When ZrNbAl (P4/nmm) is calculated with PBEsol+DMFT, the electronic heat capacity coefficient γ is 7.428 mJ/(mol K²). When MgTi₃N (Pm3̄m) (on the lattice of MgZr3N) is calculated with PBEsol+DMFT, the electronic heat capacity coefficient γ is 14.805 mJ/(mol K²). When TaNb₂AlB₈ (P6/mmm) is calculated with r²SCAN, the energy above hull is 55 meV/atom, the cohesive energy is 6.72 eV/atom, the states at Fermi level is 0.25 per eV per atom, the unenhanced Sommerfeld coefficient is 7.2 mJ/(mol K²), the density is 7.33 g/cm³ and the formation energy with spin-orbit coupling is -0.558 eV/atom. We ran r²SCAN on MnRh₂Ir₅ (I4/mmm) and found that its energy above hull is 18 meV/atom, its cohesive energy is 6.34 eV/atom, its states at Fermi level is 0.98 per eV per atom, its unenhanced Sommerfeld coefficient is 18.48 mJ/(mol K²), its density is 18.2 g/cm³ and its formation energy with spin-orbit coupling is -0.132 eV/atom. We ran PBEsol+DMFT on CrCo3 (I4/mmm) (+0.5% biaxial strain in the (001) plane) and found that its electronic heat capacity coefficient γ is 28.200 mJ/(mol K²). We ran r²SCAN+rVV10 on Rb₃ZnBr₅ (Pnma) and found that its vibrational entropy (50 K) is 112.5 J/(mol K), its vibrational entropy (100 K) is 230.4 J/(mol K), its vibrational entropy (200 K) is 372.6 J/(mol K), its vibrational entropy (298 K) is 459.9 J/(mol K), its vibrational entropy (600 K) is 614.7 J/(mol K) and its vibrational entropy (1000 K) is 729.0 J/(mol K). We ran PBEsol+DMFT on V₂AlC MAX phase and found that its electronic heat capacity coefficient γ is 7.220 mJ/(mol K²). As measured, it has a Sommerfeld coefficient of 9.08 mJ/(mol K²) (MAX phase, low-temperature heat capacity). We ran r²SCAN on VMn₅Ga₄ (P4/mmm) and found that its energy above hull is 63 meV/atom, its cohesive energy is 3.42 eV/atom, its states at Fermi level is 0.45 per eV per atom, its unenhanced Sommerfeld coefficient is 10.6 mJ/(mol K²) and its density is 7.03 g/cm³. When Zn₂Al (I4/mmm) is calculated with r²SCAN, the energy above hull is 39 meV/atom, the cohesive energy is 2.14 eV/atom, the states at Fermi level is 0.28 per eV per atom, the unenhanced Sommerfeld coefficient is 1.95 mJ/(mol K²) and the density is 5.81 g/cm³. When Zn₂CrN₃ (Cmc2₁) (double counting: fixed, bands: pbesol, kelvin: 600) is calculated with PBEsol+DMFT at 600 K with a fixed double counting, the magnetic ions' share of the states at the poorer edge of the gap by DMFT, taken as 0 if there is no gap or a wide band sets it is 0.00 % and the electronic heat capacity coefficient by DMFT is 28.2 mJ/(mol K²). When YAlN2 (Pna21) is calculated with r²SCAN, harmonic, the vibrational entropy at 298 K by r2SCAN is 66.0 J/(mol K), the highest phonon at Γ without the LO shift by r2SCAN is 749 cm⁻¹, the most imaginary phonon (negative, or 0 if there is none) by r2SCAN is 0 cm⁻¹, the lowest optical phonon at Γ (negative if imaginary) by r2SCAN is 110 cm⁻¹, the mean phonon frequency by r2SCAN is 409 cm⁻¹ and the zero-point energy by r2SCAN is 76.0 meV per atom. We ran r²SCAN on YMnRhSi₂ (I4̄m2) and found that its energy above hull is 0.0 meV/atom, its cohesive energy is 5.36 eV/atom, its states at Fermi level is 0.34 per eV per atom, its unenhanced Sommerfeld coefficient is 4.00 mJ/(mol K²) and its density is 6.14 g/cm³. We ran r²SCAN on ThTa₂O₇ (C2/m) and found that its isochoric heat capacity (50 K) is 34 J/(mol K), its isochoric heat capacity (100 K) is 82 J/(mol K), its isochoric heat capacity (200 K) is 151 J/(mol K), its isochoric heat capacity (298 K) is 189 J/(mol K), its isochoric heat capacity (600 K) is 230 J/(mol K) and its isochoric heat capacity (1000 K) is 242 J/(mol K). When spinel NiRh₂S₄ is calculated with PBEsol+DMFT, the electronic heat capacity coefficient γ is 11.620 mJ/(mol K²). We ran r²SCAN on Hf₆GeSb₂ (P6̄2m) and found that its energy above hull is 0.0 meV/atom, its cohesive energy is 5.84 eV/atom, its states at Fermi level is 0.30 per eV per atom, its unenhanced Sommerfeld coefficient is 6.30 mJ/(mol K²), its density is 12.2 g/cm³ and its formation energy with spin-orbit coupling is -0.609 eV/atom. We ran PBEsol+DMFT on the (0001) face of Co₃Ni₃Cu (P6₃/m) (10.0 Å film) and found that its electronic heat capacity coefficient γ is 178.99 mJ/(mol K²). We ran r²SCAN on Y3SnS2 (Immm) and found that its energy above hull is 55 meV/atom, its cohesive energy is 5.36 eV/atom, its states at Fermi level is 0.31 per eV per atom, its unenhanced Sommerfeld coefficient is 4.44 mJ/(mol K²), its density is 5.12 g/cm³ and its formation energy with spin-orbit coupling is -1.775 eV/atom. We ran r²SCAN+rVV10 on VO₂F (Pnma) and found that its vibrational entropy (50 K) is 5.6 J/(mol K), its vibrational entropy (100 K) is 20.4 J/(mol K), its vibrational entropy (200 K) is 51.6 J/(mol K), its vibrational entropy (298 K) is 78.0 J/(mol K), its vibrational entropy (600 K) is 135.2 J/(mol K) and its vibrational entropy (1000 K) is 182.8 J/(mol K). We ran PBEsol+DMFT on Co₂Ni₂Cu₃ (Imm2) and found that its electronic heat capacity coefficient γ is 120.19 mJ/(mol K²). We ran r²SCAN on MoAs (P-6m2) and found that its entropy at 298.15 K is 54.18 J/(mol K). When Ba5Sr6 (Immm) is calculated with r²SCAN, the energy above hull is 71 meV/atom, the cohesive energy is 1.85 eV/atom, the states at Fermi level is 0.82 per eV per atom, the unenhanced Sommerfeld coefficient is 21.2 mJ/(mol K²) and the density is 2.90 g/cm³. When chalcopyrite ZnGeN₂ is calculated with r²SCAN, the volume at 300 K is 11.42 Å³/atom, the density at 300 K is 6.03 g/cm³, the static bulk modulus is 187 GPa, the bulk modulus at 0 K is 182 GPa, the bulk modulus at 300 K is 181 GPa and the heat capacity at constant pressure at 300 K is 71.2 J/(mol K). Experiment gives ZnGeN2 (Pna21) a volume of 11.40 Å³/atom (diffraction). When Zr₂Si (I4/mcm) is calculated with GGA-PBEsol, the entropy at 298.15 K is 83.10 J/(mol K). When Rh₈Co (I4/mmm) (at 8 GPa) is calculated with PBEsol+DMFT, the electronic heat capacity coefficient γ is 38.610 mJ/(mol K²).